Nb<sub>2</sub>RhB<sub>2</sub> in #128 by r²SCAN => net magnetic moment μ 0.00 Bohr magnetons per atom
amorphous 48.4ZrO<sub>2</sub>·18.5La<sub>2</sub>O<sub>3</sub>·24.2HfO<sub>2</sub>·8.9Nb<sub>2</sub>O<sub>5</sub> by r2SCAN+rVV10 (remark: a learned potential made the glass; this method failed its lab check; its conductivities tend to be low) => Allen-Feldman thermal conductivity at room temperature 0.834 W/(m·K), thermal diffusivity D at room temperature 0.350 mm²/s
Fr<sub>2</sub>RbBiF<sub>6</sub> in #14 by r²SCAN => energy above hull (E<sub>hull</sub>) 0.0 meV/atom, volumetric mass density 5.95 g/cc, formation energy E<sub>f</sub> calculated with spin–orbit coupling (SOC) -2.753 eV per atom
Y<sub>3</sub>AgAl<sub>3</sub>Si<sub>2</sub> in #189 by r²SCAN => average partial charge on yttrium by Bader partitioning 1.55 e, average partial charge on silver by Bader partitioning -2.01 e, average partial charge on aluminum by Bader partitioning 0.66 e, average partial charge on silicon by Bader partitioning -2.32 e
Tl<sub>3</sub>USn<sub>2</sub>Se<sub>6</sub> in #12 by r2SCAN+rVV10 => electric field gradient V<sub>zz</sub> at Sn 0.79 ×10²¹ V/m², asymmetry parameter of the electric field gradient at Sn 0.95
K<sub>2</sub>Co(CO<sub>3</sub>)<sub>2</sub>·4H<sub>2</sub>O in #14 by r2SCAN+U+rVV10 => onset of opposite-spin states below the top of the valence band 0.11 eV, opposite-spin conduction band edge above the CBM 1.00 eV
wurtzite MnSe by HSE => calculated direct band gap 3.33 eV [expt.: MnSe (P63mc): band gap = 3.5 eV (nanostructure, optical gap)]
Ag<sub>2</sub>InGaO<sub>4</sub> in #164 by r²SCAN => bulk elastic modulus 139 GPa
ordered VBr<sub>2.5</sub>Cl<sub>0.5</sub> in #1 by r2SCAN+U+rVV10 => minimum V–Cl interatomic distance 2.36 angstrom, minimum V–Br interatomic distance 2.50 angstrom
AlBN<sub>2</sub> in #156 by TM => atomic volume 8.2 Å^3/atom
SrN<sub>2</sub>O<sub>6</sub>(111) (Pa-3) with a W<sub>2</sub>C(010) (Pbcn) overlayer by r2SCAN+rVV10 with HSE06 band edges (remark: this method failed a lab check: a barrier's change between two metals on one substrate) => φ<sub>Bn</sub> 1.76 eV, φ<sub>Bp</sub> 4.02 eV
Cu<sub>6</sub>TiWSe<sub>8</sub> in #216 by HSE => calculated minimum direct band gap 1.808 eV
AgCu3In4Te8 in P1 by r²SCAN => RMS displacement per Cartesian direction of Cu atoms at 0 K 5.3 pm, RMS displacement per Cartesian direction of Cu atoms at room temperature 13.7 pm, RMS displacement per Cartesian direction of Ag atoms at 0 K 5.2 pm, RMS displacement per Cartesian direction of Ag atoms at room temperature 16.2 pm, RMS displacement per Cartesian direction of In atoms at 0 K 4.3 pm, RMS displacement per Cartesian direction of In atoms at room temperature 12.3 pm
Ba<sub>2</sub>Zn(BO<sub>3</sub>)<sub>2</sub> in #166 by r²SCAN => Zn quadrupolar coupling constant C<sub>Q</sub> (absolute value) 1.98 MHz, highest pure quadrupole resonance frequency of zinc 0.594 MHz, electric field gradient V<sub>zz</sub> at B 2.60 ×10²¹ V/m², asymmetry parameter of the electric field gradient at B 0.00, B quadrupolar coupling constant C<sub>Q</sub> (absolute value) 2.55 MHz, highest pure quadrupole resonance frequency of boron 1.28 MHz
SrTeSe2 in Pmn21 by r2SCAN+rVV10 => modulus of elasticity in shear 12.6 GPa, elastic modulus 32.9 GPa, Poisson ratio (ν) 0.31, volumetric mass density 4.93 g/cc, bulk modulus of elasticity 27.7 GPa, universal anisotropy index A^U 1.3
KCoP3O9 in P-6c2, neutral O vacancy, site 12l at 0.07 0.41 0.12, O-rich by r2SCAN+U => change in total magnetic moment 0.0 μB
Cd<sub>4</sub>BeS<sub>5</sub> in #82, missing beryllium atom, Δμ at the growth limit of lowest defect ΔH<sub>f</sub> by r2SCAN with HSE06 band edges (remark: further charges may be stable) => formation energy at the VBM for charge state +4 0.98 eV, formation energy at the VBM for charge state +3 1.03 eV, formation energy at the VBM for charge state +2 1.03 eV, formation energy at the VBM for charge state 0 2.51 eV, formation energy at the VBM for charge state -1 3.41 eV, formation energy at the VBM for charge state -2 4.69 eV
monoclinic UCe2Rb2S6 in C2/m, no. 12 by r2SCAN+rVV10 => electron band mass 14.00 m₀
amorphous 62.8HfO<sub>2</sub>·30.9SiO<sub>2</sub>·6.4Y<sub>2</sub>O<sub>3</sub> by r2SCAN+rVV10 (remark: a learned potential made the glass) => electronic contribution to the dielectric constant 3.64, static dielectric constant κ 14.1
P-3m1 SrMg2Bi2(0001) on F-43m GaSb(110) by r2SCAN+rVV10 => interfacial work of separation 0.57 J/m2, shortest interatomic distance across the interface 2.74 angstrom, interfacial dipole shift -0.70 eV
rocksalt NpTe by DFT-LDA => atomic volume 27.6 Å^3/atom
Fm-3m Cs2TeBr6(111) on P63/mmc BN(0001) by r2SCAN+rVV10 => interfacial work of separation 0.28 J/m2, shortest interatomic distance across the interface 3.45 angstrom, interfacial dipole shift 0.15 eV
MgZn<sub>3</sub>Hg<sub>2</sub>Te<sub>2</sub>Se<sub>4</sub> in #8 by GGA-PBEsol => heat of formation -0.48 eV per atom
LiTl(NO<sub>3</sub>)<sub>2</sub> in #15 by r²SCAN => atomic volume 13.1 Å^3/atom
RhSbP in #14, temp. 300 K by r²SCAN => median phonon mean free path for heat conduction 150 nm, median phonon group velocity (heat-carrying modes) 3.1 km s⁻¹, median τ<sub>ph</sub> (heat carriers) 42 ps
AgAl<sub>3</sub>(010) surface in #59, film thickness 6.0 Å by optB88-vdW => workfunction 4.27 eV
Sr<sub>2</sub>MgCu<sub>4</sub>Si<sub>3</sub> in #115 by r²SCAN => plasma frequency ω<sub>p</sub> 4.63 eV, root-mean-square Fermi velocity 6.44 ×10⁵ m/s, resistivity–mean free path product (ρλ) 15.9 ×10⁻¹⁶ Ω m², lowest Drude plasma frequency 4.37 eV, ħω_p (max) 4.75 eV, product of bulk resistivity and mean free path (ρ<sub>0λ</sub>) along the optimal axis 15.0 ×10⁻¹⁶ Ω m²
K2P2S6 in Immm, holes by r2SCAN + SOC => maximum power factor divided by relaxation time at room temperature 15 ×10¹⁰ W/(m K² s), maximum power factor divided by relaxation time at 600 K 27 ×10¹⁰ W/(m K² s), maximum power factor divided by relaxation time at 900 K 39 ×10¹⁰ W/(m K² s)
NbCoTe<sub>2</sub> in #156, isolated sheet, 1L by rVV10 => cleavage energy E<sub>cl</sub> 0.50 J/m2
AuGaS<sub>2</sub> in #9, nitrogen-on-sulfur substitution, site at 0.26 0.17 0.77, multiplicity 4, Wyckoff letter a by HSE (remark: further charges may be stable) => E(0/-) - E<sub>VBM</sub> 0.40 eV, E<sub>CBM</sub> - E(0/-) 1.74 eV
Mg5AgIn2 in Imm2 by r²SCAN => optical absorption per unit volume of a small spherical particle in water between 400 and 700 nm 7.0 μm²/μm³, optical absorption per unit volume of a small spherical particle in water between 700 and 1350 nm 1.8 μm²/μm³
Mg<sub>2</sub>Zn<sub>5</sub>S<sub>7</sub> in #160 by HSE => heat of formation -1.14 eV per atom